Task: estimate the DFT-PBEsol result for Mo3Nb2Ta [Cmmm].
Answer: formation energy -0.15 eV per atom

Task: estimate the DFT-r2SCAN result for MoN4Yb2 [Pnma].
Answer: average volume per atom 13.2 A^3/atom

Q: What does DFT-r2SCAN give for Au4LaPd [F-43m]?
A: The occupation n_5d per Au atom is 9.6 and the occupied Au 5d band center relative to the Fermi level is -4.92 eV.

Q: What does DFT-r2SCAN give for OSc4Zr [C2/m]?
A: The bulk elastic modulus is 82 GPa.

Q: What does PET-MAD-S 1.6 (machine-learned potential) give for AsCl5Fr2 [I4mm]?
A: The average volume per atom is 34.6 A^3/atom.

Q: What does evGW0@PBEsol give for zincblende boron monophosphide (biaxial ε∥ = -2.4%, (111) plane)?
A: The calculated band gap is 1.83 eV.
In experiments on unstrained BP (F-43m), the band gap is 2.2 eV (powder, optical spectroscopy).

Q: What does DFT-r2SCAN give for Cs2AgRhCl6 [Fm-3m] (on the lattice of Cs2KRhCl6)?
A: The calculated band gap is 0.98 eV.

Task: estimate the r2SCAN + spin-orbit coupling result for MnFeNi4 [C2/m].
Answer: spin magnetization μ₀M 1.56 T

Q: What does DFT-r2SCAN give for Cu2MgY [Fm-3m]?
A: The Y 4d partial density of states at the Fermi level per eV per Y atom is 1.47 and the Cu 3d partial density of states at the Fermi level per eV per Cu atom is 0.11.

Task: estimate the Boltzmann equation in r2SCAN+rVV10 result for Ba9Cd4Sb8Te [Pbam] (temperature: 300).
Answer: mean relative phonon linewidth at room temperature (dispersion-corrected r2SCAN) 5.1 %

Q: What does DFT-r2SCAN give for elpasolite cesium sodium yttrium fluoride [Fm-3m]?
A: The largest phonon frequency in the Brillouin zone is 468 1/cm, the ⟨ωph⟩ is 186 1/cm, the Debye characteristic temperature from the first moment of the phonon spectrum is 356 K, the largest phonon DOS gap is 105 1/cm, the E_ZPE is 34.5 meV per atom and the constant-volume specific heat capacity at 298 K is 0.465 J/(g K).

Q: What does DFT-r2SCAN give for TaNbAu8Ag2 [P4/mmm] (+1.5% uniaxial strain along [001])?
A: The DOS near EF (about ±0.4 eV) is 0.441 states/eV per atom.

Q: What does r2SCAN+U give for Fe2O5Te [P21/c] (600 K)?
A: The upper cut-off frequency enclosing 50% of the integrated spectral thermal conductivity κ(ω) is 53 1/cm and the upper cut-off frequency enclosing 90% of the integrated spectral thermal conductivity κ(ω) is 187 1/cm.

Q: What does r2SCAN+rVV10 give for RbHoSiSe4 [P21/m]?
A: The mean net atomic charge of Rb from Bader analysis is 0.83 e, the mean net atomic charge of Ho from Bader analysis is 1.92 e, the mean net atomic charge of Si from Bader analysis is 2.28 e and the mean net atomic charge of Se from Bader analysis is -1.26 e.

Task: estimate the DFT-PBEsol result for F6OsPb [R-3m].
Answer: theoretical density 7.778 g/cm³, average distance from each atom to its closest neighbor 2.037 Å, lattice constant a 7.284 Å, lattice parameter c 7.129 Å and average of the 12 shortest interatomic distances from the Pb site 2.739 Å

Q: What does DFT-r2SCAN give for Ag2AuPd9 [P4/mmm]?
A: The bulk elastic modulus is 163 GPa.

Task: estimate the r2SCAN+Gutzwiller result for Mo4O11Sr4 [P4/mmm].
Answer: DFT+Gutzwiller mass renormalization 1.09 and r.m.s. on-site magnetic moment per Cartesian component at the largest-moment site (Gutzwiller method) 1.686 Bohr magnetons

Task: estimate the DFT-HSE06 result for Hg2Mg2O6Ru [C2/m].
Answer: calculated band gap 2.28 eV

Task: estimate the r2SCAN+rVV10 result for CaLaSb4 [Cmmm].
Answer: single-crystal elastic constant C44 18.2 GPa, single-crystal elastic constant C55 15.8 GPa and single-crystal elastic constant C66 19.0 GPa

Task: estimate the DFT-r2SCAN result for Cr2CuPd9 [P4/mmm].
Answer: electronic DOS at the Fermi energy 1.36 per eV per atom

Q: What does DFT-r2SCAN give for ErFe4Ge2 [P42/mnm]?
A: The average volume per atom is 15.0 A^3/atom.

Task: estimate the DFT-r2SCAN result for Ga3InPt4Sr2 [P-4m2].
Answer: ρλ along the worst axis 31.2 ×10⁻¹⁶ Ω m²

Q: What does r2SCAN + spin-orbit coupling give for electrons in the conduction band of β-BaCu2S2 (remark: The undoped crystal's own electrons and holes change the coefficient by 10 μV/K or more up to 10¹⁹ per cm³ at 900 K, and the second set's often at heavier doping and lower temperature too. Those values hang on the gap, and on giving electrons and holes the same relaxation time. r2SCAN usually makes a gap too narrow. HSE06 gives these bands a gap of 1.45 eV)?
A: The peak thermoelectric power factor per relaxation time at room temperature is 4.7 ×10¹⁰ W/(m K² s), the peak thermoelectric power factor per relaxation time at 600 K is 14 ×10¹⁰ W/(m K² s) and the peak thermoelectric power factor per relaxation time at 900 K is 22 ×10¹⁰ W/(m K² s).

Q: What does PBEsol+DMFT at 600 K with a fixed double counting give for HfMn4O24Sc3Ti8 [R3] (double counting: fixed, kelvin: 600)?
A: The magnetic-ion share of the DMFT DOS at the gap edge where that share is smaller (0 if gapless or if a wide band sets the gap) is 0.00 %.